We ran r²SCAN+D3 on tongbaite (trichromium dicarbide) and found that its bulk modulus K is 245 GPa. Experiment gives it a bulk modulus of 292 GPa (powder, synchrotron XRD in a diamond anvil cell to 44.5 GPa).
When IrRhBaGe2 (I-4m2, no. 119) is calculated with r²SCAN, the bulk modulus K is 74 GPa.
We ran GGA-PBEsol on SnAlZr6 (P4/mmm, no. 123) and found that its bulk modulus K is 108 GPa.
We ran r²SCAN on ULi2S3 (C2/m, no. 12) and found that its bulk modulus K is 42 GPa.